Crystal; Space group; Functional; Atomic volume [Å³ per atom]; measured
trilithium niobate; Pmn21, No. 31; PBE0; 11.2; Li3NbO4 (C2/m): volume 9.48 Å³/atom (300 K, diffraction)
ZnIn2SiP4; I-42m, No. 121; r2SCAN meta-GGA; 22.2; -
ZrTiC; R3m, No. 160; rev-vdW-DF2; 14.9; -
caesium peroxide; P63/mmc, No. 194; PET-OMAD-S (machine-learned potential); 24.2; CsO (Immm): volume 26.11 Å³/atom (diffraction)